V2Ba2OSe2F2 (I4/mmm, tetragonal) by r2SCAN shifted to the HSE06 gap => long-wavelength refractive index 2.19, ε_inf 4.81, real refractive index (589 nm) 2.29, static electronic birefringence 0.144, refractive-index anisotropy at 589 nm 0.195, direct absorption onset at α = 1 μm⁻¹ 3.21 eV
Nb3KO8 (Cmcm, orthorhombic) by r2SCAN+D3 => lattice parameter a 3.791 angstrom, unit-cell edge length b 21.195 angstrom, c 8.913 angstrom [measured: a = 3.799, b = 21.16, c = 8.903 Å (diffraction, on the paper's own axes)]
RhCoV2Ge2 (Pm, monoclinic) by DFT-r2SCAN => theoretical E_g^dir 0.61 eV
TaSi5Ge6 (C222, orthorhombic) by DFT-r2SCAN => mass density 4.733 g/cm³, average nearest-neighbor distance 2.420 angstrom, lattice parameter a 5.580 angstrom, unit-cell edge length b 16.97 angstrom, c 5.610 angstrom, mean bond length between the Ta site and its 4 nearest neighbours 2.523 angstrom